Calculated properties

Mg2MnO4 [P4122]
functional: r2SCAN+U
hydrostatic pressure coefficient of the energy gap: 24.0 meV/GPa
theoretical band gap volume deformation potential: -3.98 eV
theoretical derivative of the smallest direct gap with respect to ln V: -3.74 eV
log-log slope of magnetic moment versus volume: 0.38
bulk modulus B: 166 GPa

strontium sulphate (SrSO4) [I41/a]
functional: DFT (r2SCAN)
hydrostatic pressure coefficient of the energy gap: 93.6 meV/GPa
theoretical band gap volume deformation potential: -7.59 eV
theoretical derivative of the smallest direct gap with respect to ln V: -7.87 eV
bulk modulus B: 81.1 GPa
expt.: SrSO4 (Pnma): bulk modulus = 61 GPa (synchrotron powder XRD in a diamond anvil cell)

strontium zinc nitride SrZn2N2 [P-3m1]
functional: DFT (r2SCAN)
hydrostatic pressure coefficient of the energy gap: 38.0 meV/GPa
theoretical band gap volume deformation potential: -4.64 eV
theoretical derivative of the smallest direct gap with respect to ln V: -4.64 eV
bulk modulus B: 122 GPa

Ca2AuBi [Fm-3m]
functional: r2SCAN+rVV10
hydrostatic pressure coefficient of the energy gap: 5.2 meV/GPa
theoretical band gap volume deformation potential: -0.25 eV
theoretical derivative of the smallest direct gap with respect to ln V: -0.25 eV
bulk modulus B: 48.5 GPa

bismuth nickel fluoride BiNiF5 [C2/c]
functional: r2SCAN+U
hydrostatic pressure coefficient of the energy gap: -4.6 meV/GPa
theoretical band gap volume deformation potential: 0.41 eV
log-log slope of magnetic moment versus volume: 0.02
bulk modulus B: 88.2 GPa

copper(I) tetrathiophosphate (Cu3PS4) [I-42m]
functional: DFT (r2SCAN)
hydrostatic pressure coefficient of the energy gap: 22.6 meV/GPa
theoretical band gap volume deformation potential: -2.00 eV
theoretical derivative of the smallest direct gap with respect to ln V: -2.62 eV
bulk modulus B: 88.7 GPa

RuBrF3 [Cmmm]
functional: r2SCAN+rVV10
hydrostatic pressure coefficient of the energy gap: -55.8 meV/GPa
theoretical band gap volume deformation potential: 0.91 eV
theoretical derivative of the smallest direct gap with respect to ln V: 0.60 eV
log-log slope of magnetic moment versus volume: 0.18
bulk modulus B: 16.3 GPa

magnesium zinc oxide MgZn3O4 [Pmn21]
functional: DFT (r2SCAN)
hydrostatic pressure coefficient of the energy gap: 16.7 meV/GPa
theoretical band gap volume deformation potential: -2.38 eV
theoretical derivative of the smallest direct gap with respect to ln V: -2.38 eV
bulk modulus B: 143 GPa

Ag2MnSiSe4 [I-42m]
functional: r2SCAN+rVV10
hydrostatic pressure coefficient of the energy gap: 41.6 meV/GPa
theoretical band gap volume deformation potential: -2.43 eV
theoretical derivative of the smallest direct gap with respect to ln V: -1.91 eV
log-log slope of magnetic moment versus volume: 0.09
bulk modulus B: 58.3 GPa

silver bismuth telluride Ag3BiTe3 [R-3]
functional: r2SCAN+rVV10
hydrostatic pressure coefficient of the energy gap: 7.5 meV/GPa
theoretical band gap volume deformation potential: -0.29 eV
theoretical derivative of the smallest direct gap with respect to ln V: 0.93 eV
bulk modulus B: 38.5 GPa

Ba2ZnF6 [P21/c]
functional: DFT (r2SCAN)
hydrostatic pressure coefficient of the energy gap: 82.0 meV/GPa
theoretical band gap volume deformation potential: -2.86 eV
theoretical derivative of the smallest direct gap with respect to ln V: -2.86 eV
bulk modulus B: 34.9 GPa

RbCuPS4 [I4/mcm]
functional: r2SCAN+rVV10
hydrostatic pressure coefficient of the energy gap: -43.0 meV/GPa
theoretical band gap volume deformation potential: 0.64 eV
theoretical derivative of the smallest direct gap with respect to ln V: 0.62 eV
log-log slope of magnetic moment versus volume: 0.46
bulk modulus B: 14.9 GPa